At the r²SCAN level, amorphous La90Al10 oxynitride with 20% N (remark: a learned potential made the glass) shows a zero-frequency dielectric constant of 26.012.
At the r²SCAN level, Ir₄Sc₅La (P4/mmm) shows an ε_2^inter(3 eV) of 7.9 and an ε_2^inter(5 eV) of 16.
According to r²SCAN, Pd₂Ra₃S (Cmmm) has an elastic shear modulus of 16 GPa and a tensile modulus of 41 GPa.
According to r²SCAN+rVV10, a SnIn₂MgAs₄(101) slab (I4̄2m) (terminated by a half layer of Mg, with As beneath, from the bulk band edges) has a valence band maximum below the vacuum level of 5.01 eV.
At the GGA-PBEsol level, Co₃Fe₅ (P4/mmm) shows a ħω_p (majority spin) of 5.0 eV, a Fermi-level DOS of majority-spin electrons of 0.16 per eV per atom, an EPC constant λ (majority spin) of 0.067, an electron–phonon transport coupling constant λ_tr for majority-spin carriers of 0.061, a minority-spin plasma energy of 2.1 eV and a Fermi-level DOS of minority-spin electrons of 0.24 per eV per atom.
At the r²SCAN+rVV10 level, Ba2ZnSi2S7 (C2/c) shows a m*_DOS (electrons) of 0.59 m₀, an effective density of states in the conduction band at 300 K of 1.1e+19 cm^-3, a CB1–CB2 separation of 0.18 eV, an effective mass of a hole (m*_h) of 1.4 m₀, a hole DOS mass m_dh of 2.0 m₀ and a VB effective density of states at 300 K of 6.9e+19 cm^-3.
According to r²SCAN, Pd₄ScBa₂Sb₃ (P4̄m2) has a ρλ product along the least favorable axis of 45.9 ×10⁻¹⁶ Ω m².
At the r²SCAN+rVV10 level, C₁₀H₄ClMnO₄S (P1̄) shows an energy separation between the two highest valence bands of 0.20 eV.
At the r²SCAN+rVV10 level, a random alloy of SiS1.5Se0.5 (Ibam) shows a ΔE_f of -0.68 eV per atom.
At the r²SCAN level, SrAsH (P2₁/m) (biaxial ε_∥ = -1.6%, (010) plane) shows an atomic volume of 21.9 Å³/atom.
According to r²SCAN+SOC, CsPa(PO4)2 (P-3) has a valence-band spin splitting of 0.00 meV, a valence-band spin-splitting strength α_v of 0.00 eV Å, a magnitude of the conduction-band spin splitting of 0.00 meV and a spin-splitting parameter α of the conduction band of 0.00 eV Å.
According to r²SCAN+rVV10, Bi₄AuNi (C2/c) has a width of the hyperbolic frequency range of 0.00 eV and a mean imaginary part of the interband dielectric function from 800 to 2500 nm of 57.
According to r²SCAN with HSE06 band edges, a substitutional F impurity at the O site in RbZn₂HP₂O₈ (P1̄) (Wyckoff 2i, x = 0.43, y = 0.7, z = 0.55, growth conditions giving the defect its lowest formation energy) has a midgap formation energy of 1.14 eV.
At the r²SCAN level, BaTaF7 (P21/m) (at 300 K) shows a lattice thermal conductivity along the a axis within a single 100 nm grain of 0.68 W/(m·K), a lattice thermal conductivity κ_L of an individual 100 nm crystallite along the b axis of 0.74 W/(m·K) and a c-axis lattice thermal conductivity of a single 100 nm grain of 0.83 W/(m·K).
At the PBE0 level, InKSe₂ (C2/c) (using the r2SCAN-rVV10 relaxed structure) shows a calculated band gap of 3.19 eV. In the lab, InKSe2 (C2/c) shows a band gap of 2.71 eV (film, UV/visible spectroscopy).
At the r²SCAN level, Co₄Ti₄Ge₇ (I4/mmm) shows a K_0 of 172 GPa.
According to GGA-PBEsol, CoVSb (F4̄3m) (parallel spin configuration) has a calculated band gap of 0.00 eV.
At the r²SCAN level, NiV₂Ge (P4/mmm) shows a ΔE_f of -0.35 eV per atom.
According to HSE, Ta3NbW2Ag2 (Pmm2) has a ΔE_f of 0.21 eV per atom.
At the HISS level, an Ag₂SrTe₂(112̄0) slab (P3̄m1) (11.6-Å-thick slab) shows a calculated band gap of 2.22 eV.
At the r²SCAN level, Co₂Y₅Sb (Fmmm) shows a ΔE_f of -0.40 eV per atom.
At the r²SCAN level, Ba3PdAg3 (C2/m) shows a shortest Ag–Ag bond length of 2.76 Å, a Pd–Ag nearest-neighbor distance of 2.76 Å, a Ba–Pd nearest-neighbor distance of 3.28 Å and a Ba–Ag nearest-neighbor distance of 3.30 Å.
According to HSE, rutile GeO2 (P42/mnm) has a ΔE_f of -1.70 eV per atom. When GeO2 (P42/mnm) is measured, the formation enthalpy is -580.2 kJ/mol (crII, 298.15 K).
According to r²SCAN, Al₂PtNi₂CoMn₂ (P4̄m2) has a ΔE_f of -0.60 eV per atom.